Computed values

* CdAu2O4 in I4_1/a, temperature: 300: r2SCAN maximum directional lattice thermal conductivity at 300 K from the Boltzmann transport equation with r2SCAN 7.08 W m-1 K-1, 300 K lattice thermal conductivity (LTC) in the lowest-κ direction from r2SCAN Boltzmann transport calculations 6.79 W m-1 K-1, ratio of κL in the most conductive direction to that in the least conductive at 300 K (Boltzmann transport, r²SCAN) 1.04, mean κ_lat at 300 K with no phonon–isotope scattering (r2SCAN phonon BTE) 7.03 W m-1 K-1, mean relative phonon linewidth at 300 K (r2SCAN) 1.2 %, relative coherence contribution to the lattice thermal conductivity at 300 K (BTE, r2SCAN) 3 %
* CdIn2 in Fm-3m: PBE+SOC (remark: doubtful) mean Fermi velocity ⟨vF⟩ 12.20 10⁵ m/s
* titanium in P6/mmm: LDA calculated band gap Eg 0.00 eV [observed: Ti (P63/mmc): band gap 0 eV (a metal, no gap)]
* rubidium tetrachloroferrate(III) in I-42m: r2SCAN+rVV10 cell volume per atom 32.0 Å³ per atom [observed: RbFeCl4 (Pnma): volume 31.08 Å³/atom (293 K, diffraction)]
* MgCdSe2 in P3m1, constrained to the MgZnSe2 lattice: LDA hole eff. mass (directional harmonic avg.) 0.346 m₀
* full-Heusler LiRhGa2: LDA cell volume per atom 13.1 Å³ per atom [observed: volume 13.55 Å³/atom (diffraction)]
* TaRhGe in Pnma: PBE density 12.69 g/cm3, energy relative to the most stable decomposition products -73 meV per atom, E_coh 6.41 eV/atom, density of states at the Fermi energy 0.20 per eV per atom
* CsAgMoS4 in I-4: r2SCAN+rVV10 mean refractive index change per unit pressure 91.74 10⁻³ per GPa, stress-optical constant C_max 140.55 per TPa, maximum acousto-optic figure of merit M2 for longitudinal waves 449.4 10⁻¹⁵ s³/kg, maximum Brillouin figure of merit n⁷p²/(ρv) 3265.9 10⁻⁹ m² s/kg
* AlB2-type hafnium diboride: PBEsol elastic constant C33 474.9 GPa, elastic constant C44 277.6 GPa, maximum zone-centre vibrational frequency of the computational cell 823.7 cm-1, ν (Hill average) 0.135, longitudinal wave speed cL in a polycrystal 7.311 km s⁻¹, transverse acoustic velocity vT in polycrystalline form 4.751 km s⁻¹ [observed: Poisson's ratio 0.12 (298 K)]
* indium metal in I4/mmm, (110) in-plane biaxial strain of +1.5%, no out-of-plane cell relaxation: PBE+D4 (remark: doubtful) strain energy 3.502 meV per atom
* Ca2MgNi3N3 in P4_2/mmc: r2SCAN (remark: the magnetic order is undecided) magnetic moment per atom 0.21 μB/atom
* K8Se3S in Pm-3m: PET-OMAD-S (machine-learned potential) formation enthalpy -1.09 eV/atom
* PbHg2I3Cl3 in R3: r2SCAN+rVV10 magnetic moment per atom 0.00 μB/atom
* antifluorite disodium selenide in Fm-3m, pressurized to 3 GPa: PBE hole eff. mass (directional harmonic avg.) 0.763 m₀
* C15 YCo2: r2SCAN largest local moment 1.47 μ_B, net magnetization 0.50 T, absolute value of the spin polarization at EF 75 %, energy of the lowest non-ferromagnetic order relative to the ferromagnetic state 35 meV per magnetic atom [observed: YCo2 (amorphous): saturation moment per atom 1.07 μB (approximate, moment per Co atom)]
* ScTaTcCo in F-43m: r2SCAN density 10.28 g/cm3, energy relative to the most stable decomposition products 105 meV per atom, E_coh 6.08 eV/atom, density of states at the Fermi energy 0.33 per eV per atom